Computed values

Calculations on monoclinic Hg2KCl5 (P2_1/m) with DD-RSH-CAM with spin-orbit coupling yield a computed excess of the least direct gap over the band gap by DD-RSH-CAM of 0.42 eV.

Calculations on a C interstitial complexed with N at an interstitial site in 4H-carborundum with DFT-HSE06 (remark: N_i can rearrange into a lower defect) yield a binding energy (positive if they attract) (C_i(+1) + N_i(0) → C_i–N_i(+1)) of 4.54 eV and a binding energy (positive if they attract) (C_i(0) + N_i(-1) → C_i–N_i(-1)) of 2.85 eV.

With DFT-r2SCAN, we obtain for V2MnGe (Ama2) a states at the Fermi level of 0.41 per eV per atom.

With r²SCAN with spin–orbit coupling, we obtain for K2ZrRe2N6 (C2/m) a r2SCAN gap with the coupling of 0.73 eV.

With DFT-r2SCAN, we obtain for rhombohedral GaPd8Ca3 (R3m) an absorption of a small sphere in water (400 to 700 nm) of 19 μm²/μm³ and an absorption of a small sphere in water (700 to 1350 nm) of 4.5 μm²/μm³.

Calculations on positive charge carriers (holes) in tetragonal C10H8CdN2O4S (P-42_1m) with r²SCAN with spin–orbit coupling yield a Seebeck coefficient at 900 K (doping 1e+18 per cm³) of 738 μV/K, a Seebeck coefficient at 900 K (doping 1e+19 per cm³) of 540 μV/K, a Seebeck coefficient at 900 K (doping 1e+20 per cm³) of 342 μV/K and a Seebeck coefficient at 900 K (doping 1e+21 per cm³) of 148 μV/K.

Calculations on tetragonal Ag4Mg2Ca (I4/mmm) (in the unit cell of BaMg2Ag4) with DFT-PBEsol yield a mean distance to the nearest neighbour of 2.874 Å and a mean distance from the Ca site to its 20 nearest neighbours of 3.582 Å.

With HSE06 with spin–orbit coupling, we obtain for the interface of Al0.9375In0.0625As with GaAs, (001) orientation, at the in-plane lattice constant of GaAs an electron barrier from the first layer into the second of -0.116 eV, a hole barrier from the first layer into the second of -0.503 eV, a computed first layer's gap of 1.923 eV and a computed second layer's gap of 1.304 eV.

With r²SCAN+U, we obtain for rhombohedral PuCo2CsBr8 (R-3) a field gradient Vzz (Cs) of 3.14 ×10²¹ V/m², a field gradient's asymmetry (Cs) of 0.00, a quadrupole coupling size (Cs) of 0.261 MHz, a highest NQR line (Cs) of 0.056 MHz, a field gradient Vzz (Co) of 0.65 ×10²¹ V/m² and a field gradient's asymmetry (Co) of 0.00.

Calculations on monoclinic Y5CaTe6 (C2/m) with r²SCAN+rVV10 yield a plasma frequency of 3.99 eV, a rms Fermi velocity of 6.12 ×10⁵ m/s, a resistivity times mean free path of 20.2 ×10⁻¹⁶ Ω m², a lowest plasma frequency of 3.53 eV, a highest plasma frequency of 4.38 eV and a resistivity times mean free path along best axis of 17.2 ×10⁻¹⁶ Ω m².

With DFT-r2SCAN, we obtain for Nb2FeNiSn2 (I-42d) (at 300 K) a cubic forces at classical thermal displacements percent of harmonic of 12, a four phonon percent of heat carrying phonons scattering of 3 and a tunnelling percent of conductivity of 2.

Calculations on 6H-FeBaO3 with DFT-r2SCAN yield a bulk modulus of 143 GPa. When FeBaO3 (Pm-3m) is measured, the bulk modulus is 120 GPa (powder X-ray diffraction in a diamond-anvil cell to 50 GPa).

Calculations on SrCuCrS3 (Cmcm) with DFT-r2SCAN yield a mean phonon frequency of 194 cm-1, a Debye temperature of the mean phonon frequency of 372 K, a widest phonon gap of 0 cm-1, a zero point energy of 36.0 meV/atom and an isochoric specific heat at 298 K of 0.460 J/(g K).

Calculations on Zr2Cr3Ru (Cmcm) with DFT-r2SCAN yield an energy of formation of -0.1 eV per atom.

Calculations on tetragonal BiMgBaSb (I4/mmm) with r²SCAN+rVV10 yield a colour CIELAB (L*) of 57, a colour CIELAB (a*) of -2, a colour CIELAB (b*) of -12 and a colour CIELAB (C*) of 12.

Calculations on rhombohedral Al2Ga2BAs5 (R3m) (+1% biaxial strain parallel to (10-10)) with DFT-PBEsol yield a lowest optical phonon at the zone centre (negative if imaginary) of 44.15 cm⁻¹.